With r²SCAN, we obtain for Zn₂SnF₆ (No. 162) a volume per atom of 14.0 Å³/atom. Calculations on RbCrSe₂ (No. 160) with r²SCAN yield a volume per atom of 24.9 Å³/atom. Calculations on MgAl₂Si₄C₆ (No. 164) with r²SCAN yield a volume per atom of 10.7 Å³/atom. With r²SCAN, we obtain for Pd₃AgSe (No. 205) a volume per atom of 16.4 Å³/atom. Calculations on HfRhZn₂ (No. 59) with r²SCAN yield a volume per atom of 15.4 Å³/atom. Calculations on Ba12Cu5In (Immm) with r²SCAN yield a volume per atom of 41.2 Å³/atom. With r²SCAN, we obtain for Au₃Ge₂Sb₂ (No. 2) a volume per atom of 21.7 Å³/atom. With r²SCAN, we obtain for TiTaAu (No. 129) a volume per atom of 17.2 Å³/atom. Calculations on PtAl₂V₂Te₇ (No. 164) with r2SCAN+rVV10 yield a volume per atom of 27.9 Å³/atom. With PET-OMat-S (machine-learned potential), we obtain for PbSi4C (Imm2) (-2.4% uniaxial strain along [010]) a volume per atom of 19.4 Å³/atom. With AM05, we obtain for Mg₂HgZn₂Te₅ (No. 160) a volume per atom of 31.4 Å³/atom. With r2SCAN+U, we obtain for NiMnP₂O₇ (No. 5) a volume per atom of 10.9 Å³/atom. Calculations on rock-salt HfC with r²SCAN yield a volume per atom of 12.5 Å³/atom. With r²SCAN, we obtain for YSc₄Ir₅ (No. 123) a volume per atom of 17.3 Å³/atom. With r²SCAN, we obtain for Ag12Cu4TeBr15 (I-43m) a volume per atom of 28.5 Å³/atom. As measured, W3O7(PO4) (P212121) has a volume of 13.63 Å³/atom (diffraction). Calculations on W₃O₇(PO₄) (No. 19) with r²SCAN yield a volume per atom of 13.8 Å³/atom.